DFT results

powellite (CaMoO$_{4}$), uniaxially strained by +2% along [001], zero transverse strain | HSE06 | calculated band gap: 4.90 eV [experiment: unstrained CaMoO4 (I41/a): band gap 4.76 eV (single crystal, optical absorption edge)]
HfZnAl in Imma | r2SCAN | root-mean-square Fermi velocity: 3.62 10⁵ m/s | plasma frequency along a: 3.33 eV | plasma frequency along b: 2.97 eV | plasma frequency along c: 3.29 eV
alpha-Al2O3 in R-3c, C on O's site next to Si on Al's site | PBE0 (remark: the host may rearrange around C_O–Si_Al(+7); C_O–Si_Al(+7) may not be converged; C_O–Si_Al(+5) has rearranged away from the named sites; C_O–Si_Al(+5) may not be converged; the host may rearrange around C_O–Si_Al(+5)) | transition level above valence band (+7/+5): 0.95 eV
ZnSb$_{2}$ in P2$_{1}$/c | BEEF-vdW (remark: doubtful: it includes the strain energy of another functional's geometry) | energy of formation: -0.03 eV per atom
Na$_{3}$La$_{2}$NpTe$_{6}$ in C2/m | r²SCAN+rVV10 | field gradient Vzz (La): 1.49 ×10²¹ V/m² | field gradient's asymmetry (La): 0.10 | quadrupole coupling size (La): 7.44 MHz | highest NQR line (La): 1.59 MHz
MgNbRuRh in F$\bar{4}$3m | r2SCAN | states at the Fermi level per eV per atom of its element (Nb 4d): 0.12 | states at the Fermi level per eV per atom of its element (Ru 4d): 0.13 | states at the Fermi level per eV per atom of its element (Rh 4d): 0.12
Ti$_{6}$Sb$_{2}$N in P$\bar{3}$m1 | r2SCAN | states at the Fermi level: 0.95 per eV per atom
BaGeOF$_{4}$ in Pbcm, evaluated at temperature T = 300 K | r2SCAN | median free path (heat carriers): 12 nm | median speed (heat carriers): 2.3 km/s | median lifetime (heat carriers): 5.5 ps
Pt3Sb in I4/mmm | r2SCAN (remark: has imaginary modes) | most imaginary phonon frequency: -50 cm-1 | highest phonon frequency: 190 cm-1
NaLi$_{2}$YSb$_{2}$ in P$\bar{3}$m1 | r2SCAN | electron density of states mass: 1.4 m_e | effective density of conduction states at 300 K: 4.2e+19 per cm³ | distance to the next conduction band: 1.66 eV | hole mass: 0.23 m_e | hole density of states mass: 0.35 m_e | effective density of valence states at 300 K: 5.1e+18 per cm³
Tl2CuGeCl6 in Fm-3m | r2SCAN | states at Fermi level with spin-orbit coupling: 0.13 per eV per atom
SrGeS$_{2}$ in Pm | r2SCAN | highest polar longitudinal frequency: 380 cm-1
TcNi$_{2}$ in Immm, (001) slab, spin polarization neglected | r2SCAN | work function: 5.10 eV
zinc-blende SiGe in F-43m, vacancy of Si next to interstitial O, an ordered alloy | HSE06 (remark: v_Si–O_i(-2) can rearrange into a lower defect) | binding energy (positive if they attract) (v_Si(-2) + O_i(0) → v_Si–O_i(-2)): 1.06 eV
Zr$_{2}$Ga in P$\bar{6}$2m | r2SCAN | resistivity times mean free path along worst axis: 47.7 ×10⁻¹⁶ Ω m²
Pd$_{2}$AgAu in P4/mmm | r2SCAN | reflectance (450 nm): 53 % | reflectance (550 nm): 56 % | reflectance (633 nm): 57 % | reflectance (650 nm): 58 %